Calculated properties

## SnNpK₂Br₈ (P2/m)
r2SCAN+U results
V/N: 39 A^3/atom

## Al₂BaO₄ (C2)
PET-OMat-S (machine-learned potential) results
V/N: 15 A^3/atom
expt.: Al2BaO4 (P6322): volume 14.88 Å³/atom (diffraction)

## Co₄La₂Sr₂Ba₄O₁₅ (Cc)
r2SCAN+U results
V/N: 15 A^3/atom

## Nb₂ZrO₆ (P4₂/mnm)
r²SCAN results
V/N: 12 A^3/atom

## C₁₂H₁₂Cl₄N₂O₄ (C2/c)
r2SCAN+rVV10 results
V/N: 11 A^3/atom

## Lu5Se4P (I4/mmm)
PBEsol results
V/N: 21 A^3/atom

## ScTaO4 (P21/c)
r²SCAN results
V/N: 12 A^3/atom

## Nb₄Ti (C2/m), [100] axis strained uniaxially by +1.6%
HSE06 results
V/N: 18 A^3/atom

## PtPdYCa (F4̄3m)
r²SCAN results
V/N: 21 A^3/atom

## CaBa₂P₂ (P2₁/c)
r2SCAN+rVV10 results
V/N: 33 A^3/atom

## CH₇N₇O₄ (Pc), pressure: 2 GPa
r2SCAN+D3(BJ) results
V/N: 8 A^3/atom
expt.: CH7N7O4 (Pc) at ambient pressure: volume 9.59 Å³/atom (293 K, diffraction)

## SrC2 (C2/m)
PET-OMAD-S (machine-learned potential) results
V/N: 19 A^3/atom
expt.: SrC2 (I4/mmm): volume 19.09 Å³/atom (diffraction)